| crystal | space group | case | experiment | functional | result |
|---|---|---|---|---|---|
| Rb<sub>2</sub>KRhF<sub>6</sub> | I4/m | - | Rb2KRhF6 (Fm-3m): volume 17.48 Å³/atom (diffraction) | r²SCAN | atomic volume 17.6 Å3/atom |
| Mg<sub>2</sub>Cd<sub>2</sub>Hg<sub>2</sub>TeS<sub>5</sub> | C2 | +3% uniaxial strain along [010], other dimensions held | - | EV93 | calculated direct gap E<sub>g</sub>,dir 1.214 eV |
| weissbergite (TlSbS2) | P-1 | - | - | r²SCAN+rVV10 and r²SCAN | hole Fröhlich parameter α<sub>h</sub> 1.51; E<sub>b</sub> (hole polaron) 32 meV; h⁺ polaron eff. mass 0.66 m₀; average ħω_LO 21 meV |
| PdP<sub>2</sub>S<sub>6</sub> | C2 | - | - | r²SCAN+rVV10 and r²SCAN | electron Fröhlich parameter α<sub>e</sub> 0.156; polaronic binding energy of a conduction electron 5.5 meV; electron polaron mass 0.67 m₀; hole Fröhlich parameter α<sub>h</sub> 0.201; E<sub>b</sub> (hole polaron) 7.1 meV; h⁺ polaron eff. mass 1.1 m₀ |